Simulation summary

When MgZn3Se4 (space group I-42m) is calculated with HSEsol, the cell volume per atom is 23 Å3/atom.
We ran AM05 on Pt2Si3 (space group P63/mmc) (at 12 GPa) and found that its cell volume per atom is 15 Å3/atom.
We ran optB88-vdW on PdAu2Sn4 (space group R-3m) (uniaxial [0001] strain of +1%) and found that its cell volume per atom is 25 Å3/atom.
We ran r²SCAN on CaPdZn2Ge (space group Imm2) and found that its cell volume per atom is 19 Å3/atom.
We ran LDA on CoPt4 (space group R-3m) (all spins aligned parallel) and found that its cell volume per atom is 14 Å3/atom.
When Tl3Lu2CuCd3Zn3Mn2S13 (space group Cm) is calculated with r²SCAN, the cell volume per atom is 23 Å3/atom.
We ran r2SCAN+D3(BJ) on C22H18N2O2S4 (space group P21/c) and found that its cell volume per atom is 11 Å3/atom. Experimentally, it has a volume of 11.51 Å³/atom (298 K, diffraction).
We ran r²SCAN on CoPt2Cu3 (space group Pmmm) ((001) biaxial strain, ε = +0.5%) and found that its cell volume per atom is 13 Å3/atom.
When AgIn2 (space group P63/mmc) is calculated with r²SCAN, the cell volume per atom is 23 Å3/atom. As measured, AgIn2 (I4/mcm) has a volume of 22.17 Å³/atom (diffraction).
When Rb3MgHg2F9 (space group P-3m1) is calculated with r²SCAN, the cell volume per atom is 17 Å3/atom.
We ran r²SCAN on HfCo3Al2 (space group P4/mmm) and found that its cell volume per atom is 13 Å3/atom.
When BiCo2GaO5 (space group Pca21) is calculated with r2SCAN+U+rVV10, the cell volume per atom is 14 Å3/atom.